Computed values

DFT (PBE) gives Na3NpO4 [Fmmm] an energy of formation of -2.26 eV/atom.
HSE06 hybrid DFT predicts that orthorhombic VRhO4 [Cmm2] has a theoretical least direct gap of 1.08 eV.
PET-OMat-S (machine-learned potential) gives rhombohedral YRbS2 [R-3m] (-1% isotropic strain within the (0001) plane) an energy relative to the unstrained cell of 1.630 meV/atom and a mean in-plane stress, positive in tension of -0.956 GPa.
SevenNet-l3i5 (machine-learned potential) gives tetragonal ZnK2F4 [I4/mmm] a lowest optical phonon at the zone centre (negative if imaginary) of 93.84 cm⁻¹.
r2SCAN+rVV10 gives rhombohedral ordered Sn0.5Ge0.5Te [R3m] (remark: without LO-TO splitting) a top optical phonon of 192 cm-1.
PET-MAD-S 1.6 (machine-learned potential) gives hcp Re [P63/mmc] (at 10 GPa) a volume of 14.2 Å³/atom. As measured, Re (P63/mmc) at ambient pressure has a volume of 14.71 Å³/atom (diffraction).
r2SCAN meta-GGA predicts that orthorhombic BeOs2LuC [Cmcm] has a net moment of 0.00 μB/atom.
r2SCAN+D4 predicts that rhombohedral Sb2PoSe2 [R-3m] has a net moment of 0.00 μB/atom.